DFT results

Experiment gives bulk Sr2TiO4 (Ruddlesden-Popper n=1 layered perovskite, tetragonal, I4/mmm) a band gap of 3.33 eV (powder, UV-Vis diffuse reflectance). TPSS predicts that the layered perovskite Sr2TiO4(001) surface (18.8 Å thick film) has a calculated electronic band gap of 2.12 eV.
Measurements on unstrained MoRh2 (ε, hexagonal, P63/mmc) find a band gap of 0 eV (a metal, no gap). SCAN predicts that MoRh2 [Cmcm] (on the lattice of MoPd2) has a calculated electronic band gap of 0.00 eV.
When LiIO3 (P63) is measured, the band gap is 4.43 eV (experimental indirect gap at room temperature). B3LYP gives hexagonal LiIO3 a calculated electronic band gap of 5.71 eV.
GGA-PBEsol predicts that ordered AlP0.75Sb0.25 [No. 115] (using the Al4As3Sb cell parameters) has a calculated electronic band gap of 0.83 eV.